Q: What does DFT (PBEsol) give for RbAuTeSe2 in C2/c, No. 15?
A: The atomic volume is 30.2 Å^3/atom.

Task: estimate the r2SCAN meta-GGA result for Cr2Zn2Al7 in C2/m, No. 12.
Answer: atomic volume 15.0 Å^3/atom

In experiments on SeO2 (P42/mbc), the volume is 14.75 Å³/atom (286 K, diffraction).
Task: estimate the HSE06+D3 result for SeO2 in P212121.
Answer: atomic volume 15.1 Å^3/atom

Q: What does r2SCAN meta-GGA give for MgIn12Ga7 in R-3?
A: The atomic volume is 23.5 Å^3/atom.

Q: What does r2SCAN meta-GGA give for PdPtZn in Pm, No. 6?
A: The atomic volume is 14.4 Å^3/atom.

Q: What does r2SCAN meta-GGA give for Cs2Ti(BO3)2 in R-3m, No. 166?
A: The atomic volume is 15.6 Å^3/atom.

Q: What does r2SCAN meta-GGA give for HfBeB in P-6m2, No. 187?
A: The atomic volume is 11.2 Å^3/atom.

Q: What does r2SCAN+D4 give for GaSiSe in R-3m, No. 166?
A: The atomic volume is 23.2 Å^3/atom.

Q: What does AM05 give for PtCuAgZn in P4mm, No. 99?
A: The atomic volume is 14.0 Å^3/atom.

Q: What does HSE06 hybrid DFT give for GeSi15 in P1?
A: The atomic volume is 20.3 Å^3/atom.

When CoB (Pnma) is measured, the volume is 7.86 Å³/atom (diffraction).
Task: estimate the HSE06 hybrid DFT result for cobalt monoboride in Cmcm, No. 63.
Answer: atomic volume 7.5 Å^3/atom

Q: What does DFT (PBEsol) give for Li2YScTe4 in P2/m?
A: The atomic volume is 26.2 Å^3/atom.

Task: estimate the PET-MAD-S 1.6+D3(BJ) (machine-learned potential) result for ZnCdAt4 in P2/m.
Answer: atomic volume 35.4 Å^3/atom

Q: What does r2SCAN+rVV10 give for Na3USn2Te6 in C2/m, No. 12?
A: The atomic volume is 31.8 Å^3/atom.

Task: estimate the HSE06 hybrid DFT result for Y3Sc3Al2N8 in R3m, No. 160 (-1.5% [1-100] uniaxial strain).
Answer: atomic volume 11.6 Å^3/atom

Task: estimate the PET-OMAD-S (machine-learned potential) result for VNb2Mo4 in R3m, No. 160.
Answer: atomic volume 16.0 Å^3/atom